crystal; symmetry; case; functional; remark; result; expt.
strontium dicarbide-II; C2/c, #15; -; r²SCAN; -; "D_calc 3.21 g/cc; atomisation energy per atom 5.82 eV per atom"; SrC2 (tetragonal, I4/mmm): density 3.2 g/cm³
neodymium tantalate; C2/c, #15; -; r²SCAN; -; "direction-averaged CLTE at room temperature (full QHA with r2SCAN) 9.5 ppm/°C; percentage of the positive CTE contribution offset by negative-Grüneisen modes at room temperature (r2SCAN) 0.0 %"; linear thermal expansion coefficient 9.87 10⁻⁶/K (fergusonite, dilatometry)
NbSe2Cl2; C2/m; -; r2SCAN+rVV10; -; volume per atom 23.4 Å³ per atom; NbSe2Cl2 (P-1): volume 23.68 Å³/atom (diffraction)
WMo2Si6; C222; -; PBEsol; doubtful; "VRH shear modulus G 159.0 GPa; Hill-averaged Young's modulus 386.4 GPa; Poisson's ratio νH in the Hill approximation 0.215; longitudinal acoustic velocity (polycrystalline average) 7.608 km s⁻¹; vt (polycrystal) 4.584 km s⁻¹; ΘD (elastic) 637.4 K"; -
Zr₃Ge₃N₈; R-3m, #166; -; PBEsol; -; orientationally averaged electronic relative permittivity εr,∞ 9.382; -
Mn₂OSe; P-4m2, #115; -; r2SCAN+rVV10; -; formation energy per atom -1.39 eV per atom; -
delafossite LaCuO₂; -; -; PBEsol; -; volume per atom 17.7 Å³ per atom; volume 18.10 Å³/atom (diffraction)
CsCl-type MgLa; -; uniaxial strain ∥ [001]: +2%; PBEsol; -; intrinsic resistivity at 300 K 41.9 micro-ohm cm; -
Li₃RuO₄; P2/c, #13; -; r²SCAN; -; "D_calc 4.35 g/cc; decomposition energy (negative if stable) -23 meV/atom; atomisation energy per atom 4.61 eV per atom"; -
PtCu3; Pm-3m; +0.75% biaxial strain in the (111) plane; PBEsol; doubtful; intrinsic resistivity at 300 K 3.4 micro-ohm cm; unstrained PtCu3 (Pm-3m): resistivity 2.7 μΩ cm (298 K, ordered, phonon part only)
TaNbS; P4/nmm, #129; -; LDA; -; calculated electronic band gap 0.00 eV; -
lithium bismuthide; Fm-3m, #225; same cell size and shape as Li₃Sb; PBEsol; -; "mean NN distance 2.811 Å; mean Bi-site bond distance (CN = 8) 2.811 Å"; -